DFT results

Measurements on CuF2 (P21/c) find a density of 4.85 g/cm³. When monoclinic copper(II) fluoride is calculated with r²SCAN, the modulus of rigidity (G) is 30.4 GPa, the Young's modulus (Y) is 81.4 GPa, the Poisson's ratio ν is 0.34, the density is 4.90 g/cc, the bulk modulus is 80.6 GPa and the universal elastic anisotropy (AU) is 2.6.
When ordered LiW₂O₄I₁.₅Br₃.₅ (P1̄) is calculated with G0W0 from r²SCAN (with r²SCAN's spin-orbit coupling added), the theoretical minimum direct band gap (G0W0+SOC) is 1.47 eV and the theoretical ΔEg (direct minus fundamental, SOC-corrected G0W0) is 0.00 eV.
When sodium aluminum neptunium oxide (NaAlNpO₅) (C2/c) is calculated with HSE06, the theoretical band gap is 3.7 eV.
When sodium silver neptunium chloride (NaAgNpCl₆) (P3̄1c) is calculated with r²SCAN+U, the zz component of the Na electric-field-gradient tensor in its principal axis system is 0.112 ×10²¹ V/m², the ηQ(Na) is 0.00, the unsigned quadrupole coupling constant (QCC) of Na is 0.282 MHz, the highest ν_NQR(Na) is 0.141 MHz, the zz component of the Ag electric-field-gradient tensor in its principal axis system is 0.24 ×10²¹ V/m² and the ηQ(Ag) is 0.00.
When magnesium scandium nitride (Mg₃ScN₃) (Pnma) is calculated with r²SCAN, the theoretical minimum direct energy gap is 2.95 eV.
We ran r²SCAN on ZnIn₂GeN₄ (I4̄2m) (remark: signs depend on the cell's orientation) and found that its second-harmonic generation coefficient d14 is 5.99 pm/V.
As measured, Fe2B2O5 (P-1) has a band gap of 3.6 eV (absorption edge from diffuse reflectance). When iron pyroborate (P1̄) (structure optimized with r2SCAN+U) is calculated with B3LYP, the theoretical minimum direct energy gap is 3.49 eV.
In the lab, AgTe (empressite, Pnma) shows a density of 7.51 g/cm³ (natural massive mineral). When silver telluride (AgTe) (C2/m) is calculated with r²SCAN+rVV10, the modulus of rigidity (G) is 14.8 GPa, the Young's modulus (Y) is 39.4 GPa, the Poisson's ratio ν is 0.33, the density is 7.69 g/cc, the bulk modulus is 36.0 GPa and the universal elastic anisotropy (AU) is 4.0.
When Cd2GeSiP4 (I-4) is calculated with r²SCAN+SOC, the Sa (undoped, 900 K) is -184 μV/K and the thermoelectric power of the undoped crystal parallel to the c axis at 900 K is -190 μV/K.
When the Mg-Hf-Rh-Pt compound MgHfRhPt (F4̄3m) is calculated with r²SCAN, the σ_abs/V for a small spherical nanoparticle in water at λ = 400–700 nm is 23 μm²/μm³ and the σ_abs/V for a small spherical nanoparticle in water at λ = 700–1350 nm is 6.4 μm²/μm³.
We ran r²SCAN+SOC on C11H20N2O4 (P-1) and found that its valence-band spin-splitting energy is 0.00 meV, its k-linear spin-splitting coefficient of the valence band is 0.00 eV Å, its SOC-induced conduction-band spin splitting is 0.00 meV and its conduction-band spin-splitting constant α is 0.00 eV Å.
When hafnium chromium antimonide (Hf₁₀CrSb₅) (I422) is calculated with r²SCAN, the NN Cr–Sb separation is 2.79 Å, the first-neighbor distance r(Hf–Hf) is 2.79 Å, the NN Hf–Cr separation is 2.87 Å and the NN Hf–Sb separation is 2.90 Å.